HSE predicts that Na3Tl3CrBr8 (C2/m, No. 12) has a theoretical band gap of 2.8 eV.
r²SCAN+D3(BJ) gives C4H10N2O4 (Pccn, No. 56) (-1% equibiaxial strain in (010)) a me* of 3.09 m₀.
r²SCAN+rVV10 gives Rb2NpI4Br2 (C2/m, No. 12) a heat of formation of -1.6 eV/atom.
r²SCAN predicts that YNbO2(TeO3)2 (Cmce) has an occupation n_4d per Y atom of 1.1, an occupied Y 4d band center relative to the valence band maximum of -3.49 eV, an occupation n_4d per Nb atom of 2.5, an occupied Nb 4d band center relative to the valence band maximum of -3.81 eV, an occupation n_5s per Te atom of 1.4 and an occupied Te 5s band center relative to the valence band maximum of -8.34 eV.
r²SCAN gives post-perovskite CaIrO3 a modulus of elasticity in shear of 82.3 GPa, an elastic modulus of 214 GPa, a Poisson's ratio σ of 0.30, a density ρ of 8.24 g/cm³, a B of 177 GPa and a universal anisotropy index (5G_V/GR + KV/KR − 6) of 0.75. When CaIrO3 (Cmcm) is measured, the bulk modulus is 180.2 GPa (powder, in situ x-ray diffraction under pressure).
r²SCAN gives CaPt2Al5 (Immm) a dNN(Pt–Al) of 2.40 angstrom and a dNN(Ca–Pt) of 3.22 angstrom.
HSE predicts that N incorporated on the Se sublattice (N_Se) in Cu2HfSe3 (C2/m, No. 12) (Wyckoff position 4i (0.08, 0, 0.83)) has a (0/-1) CTL above the VBM of 0.04 eV and a (0/-1) CTL below the CBM of 1.23 eV.
r²SCAN + spin-orbit coupling predicts that SrCa2SbN (P4/mmm, No. 123) (remark: The undoped crystal's own electrons and holes change the coefficient by 10 μV/K or more up to 10¹⁸ per cm³ at 600 K and up to 10¹⁹ at 900 K, and the second set's often at heavier doping and lower temperature too. Those values hang on the gap, and on giving electrons and holes the same relaxation time. r2SCAN usually makes a gap too narrow. HSE06 gives these bands a gap of 0.87 eV) has a σ/τ (undoped, 300 K) of 5.3e-05 ×10¹⁸ per Ω m s, a σ/τ (undoped, 600 K) of 0.023 ×10¹⁸ per Ω m s and a σ/τ (undoped, 900 K) of 0.23 ×10¹⁸ per Ω m s.
HSE predicts that Y incorporated on the Hf site (Y_Hf) in a-Hf–O (33.3 at.% Hf and 66.7 at.% O) (site-averaged) (remark: this method missed its lab check; a learned potential made the glass) has a vertical trap level above the valence band edge for q = 0 → -1 of 2.62 eV and a 0 → -1 charge transition level below the conduction band bottom, atoms fixed in the relaxed structure of charge state 0 of 2.99 eV.
r²SCAN gives Ti3Fe4P4 (Immm, No. 71) an atomic volume of 12 Å^3/atom.
r²SCAN predicts that Na2CuSe2 (Cmc21, No. 36) has a Re εr at 633 nm wavelength of 1.6 and an imaginary part of the relative permittivity at 633 nm of 2.9.
HSE gives Ba incorporated on the Au sublattice (Ba_Au) in K2AuP (Cmcm, No. 63) a (+1/0) CTL above the VBM of 1.46 eV and a (+1/0) CTL below the CBM of 0.04 eV.